compound; space group; case; theory; remark; result; experiment
Ba₉Nb₂O(CN₂)N₈; P1̄, No. 2; -; r²SCAN; -; "carbon electric field gradient (Vzz) -3.82 ×10²¹ V/m²; carbon electric field gradient (EFG) asymmetry parameter 0.01; oxygen electric field gradient (Vzz) 1.61 ×10²¹ V/m²; oxygen electric field gradient (EFG) asymmetry parameter 0.66; O quadrupolar coupling constant CQ (absolute value) 0.994 MHz; highest NQR transition frequency for O 0.278 MHz"; -
TiRhAs; Pnma; -; r²SCAN; metallic, and in good metals electrons carry most of the heat; "K/μ 2.36; longitudinal sound velocity 6.03 km/s; transverse elastic wave velocity vt 3.14 km/s; average sound speed v_avg 3.51 km/s; θD 424 K; amorphous limit of the lattice thermal conductivity 1.1 W/(m·K)"; -
YAu₂Al₂; P4/nmm, No. 129; -; r²SCAN; -; "plasma frequency 5.53 eV; √⟨v_F²⟩ 7.47 ×10⁵ m/s; ρλ 12.6 ×10⁻¹⁶ Ω m²; ħω_p,min 4.59 eV; maximum plasma frequency 5.94 eV; resistivity–mean free path product along the best axis 10.9 ×10⁻¹⁶ Ω m²"; -
K₂PtO₂; Cmc2₁, No. 36; -; r²SCAN; -; energy separation ΔE to the next valence band 0.00 eV; -
YSc₂CuAl₃Ge₂; Amm2, No. 38; -; r²SCAN; -; "elastic tensor component C44 46.9 GPa; elastic tensor component C55 84.9 GPa; elastic tensor component C66 82.2 GPa"; -
Y₃IrO₆; R3̄, No. 148; -; r2SCANh; -; net spin moment 0.00 μ_B/atom; -
Sr₃Zn₂Ga₃; Cmcm, No. 63; -; r²SCAN; -; ρλ along the worst axis 36.2 ×10⁻¹⁶ Ω m²; -
Au₂SbSe₃; Cm, No. 8; -; r2SCAN+rVV10; -; cell volume per atom 24.6 Å³/atom; -
SrNi; P6₃/mmc, No. 194; constrained to the BaNi lattice; r²SCAN; -; "average nearest-neighbor distance 2.777 Å; average distance from the Sr site to its 6 nearest neighbors 3.202 Å"; -
Co₄Al₅Si; C2/m, No. 12; -; r²SCAN; -; "silicon electric field gradient (Vzz) 4.82 ×10²¹ V/m²; silicon electric field gradient (EFG) asymmetry parameter 0.42"; -
amorphous Si77Al15Na8 oxide; -; -; r2SCAN+rVV10; "a learned potential made the glass; the cells have voids"; "Cahill-Watson-Pohl minimum thermal conductivity at T = 300 K 1.0 W/(m·K); Cahill–Pohl κ_min(T → ∞) 1.2 W/(m·K); compressional wave velocity 5.59 km/s; shear sound velocity 3.36 km/s"; -
C₁₀H₈N₁₄Zn; P1̄, No. 2; -; r2SCAN+rVV10; -; bulk modulus B0 16 GPa; -
MnPt₅; Cmmm, No. 65; -; HSEsol; -; "DOS near EF (about ±0.2 eV) 0.473 states/eV per atom; spin polarization P close to the Fermi level 19.31 %; largest single-site spin moment (m_max) 4.308 μ_B"; -
Mn2Al13; P-1; (010) surface, ending in Al over MnAl2; r²SCAN; -; displacement of surface aluminum atoms away from the middle of the slab -0.39 Å; -
Zn₂SiTe₄; I4̄, No. 82; -; HSE06; -; "computed direct gap Eg^dir 1.80 eV; computed band gap including spin-orbit coupling 1.32 eV"; -
Cs₂Tb₆N₂Te₇; C2/m, No. 12; -; r2SCAN+rVV10; -; elastic tensor component C46 0.7 GPa; -
cobalt digermanide (CoGe₂); Cmce, No. 64; -; r²SCAN; -; "crystallographic density Dx 8.00 g cm⁻³; cohesive energy 4.17 eV atom⁻¹; density of states at the Fermi energy 0.331 per eV per atom"; CoGe2 (face-centered orthorhombic): density = 7.5 g/cm³
pyrite-type RuS2; Pa-3; -; OFR2; -; cell volume per atom 14.8 Å³/atom; volume = 14.72 Å³/atom (diffraction)
YAgPb₂S₄; P2/m, No. 10; -; r²SCAN; -; "lowest zone-centre optic mode frequency (negative when imaginary) 11.12 cm^-1; average ε∞ 9.290; n_avg (long-wavelength limit, mean over directions) 3.048"; -
Sr₂CaP₄; Fdd2, No. 43; -; r2SCAN+rVV10; -; "dE_g/dP -39.7 meV/GPa; computed derivative of the band gap with respect to ln V 1.95 eV; computed direct-gap volume deformation potential aV 0.56 eV; modulus of hydrostatic compression 49.1 GPa"; -
MoRh₃Al₂; P4/mmm, No. 123; -; HSE06; -; "C33 399.6 GPa; C44 163.2 GPa; ν_VRH 0.254; vL (polycrystal) 6.848 km/s; shear sound speed (polycrystalline) 3.933 km/s; Debye temperature from elastic constants 547.0 K"; -
Sr₃AcMn₂O₈; Amm2, No. 38; 600 K; r2SCAN+U; "metallic, and in good metals electrons carry most of the heat; the lattice part leaves out scattering by electrons, so may be too high"; "κL along a in a single 100 nm grain 2.3 W/(m·K); κL along b in a single 100 nm grain 2.3 W/(m·K); κL ∥ c (within one 100 nm grain) 1.6 W/(m·K)"; -
MoSnS₂Se₂; Pm, No. 6; -; BEEF-vdW; -; computed band gap Eg 0.00 eV; -
YAu₂ZnGa₂; P3̄m1, No. 164; -; r²SCAN; -; bulk modulus B0 101 GPa; -
(112̄0)-oriented BaNiGe₂ surface; R3̄m, No. 166; 6.1-Å-thick slab; HSE06; -; computed band gap Eg 0.00 eV; -
NbMnSi; P4/nmm, No. 129; -; r²SCAN; -; "plasma frequency 3.73 eV; √⟨v_F²⟩ 3.94 ×10⁵ m/s; ρλ 14.7 ×10⁻¹⁶ Ω m²; ħω_p,min 3.66 eV; maximum plasma frequency 3.76 eV; resistivity–mean free path product along the best axis 14.4 ×10⁻¹⁶ Ω m²"; -
NiAu₃Bi₈; R3̄, No. 148; -; r2SCAN+rVV10; -; "n(Ni 3d) per atom summed over filled states 8.9; nickel 3d band centre (filled states only, Fermi level at zero) -2.01 eV; n(Au 5d) per atom summed over filled states 9.6; gold 5d band centre (filled states only, Fermi level at zero) -5.07 eV; n(Bi 6s) per atom summed over filled states 1.9; bismuth 6s band centre (filled states only, Fermi level at zero) -10.98 eV"; -
Ca₃Pd; Pnma, No. 62; -; r²SCAN; -; energy below which phonons contribute half of the electrical resistivity at 77 K 6.6 meV; -
Ta₂WFe; P4/mmm, No. 123; spins antiparallel between neighbouring (001) planes; PBEsol; -; net spin moment 0.00 μ_B/atom; -
Na₄Sb₂O₅; P1̄, No. 2; -; HSE06; -; computed band gap Eg 3.27 eV; -
WMo₂Fe; Cmmm, No. 65; -; r²SCAN; -; Fe spin moment magnitude (with SOC) 2.75 μ_B; -
RbIF₆; R3̄m, No. 166; -; PBEsol; doubtful; electron effective mass 4.52 mₑ; -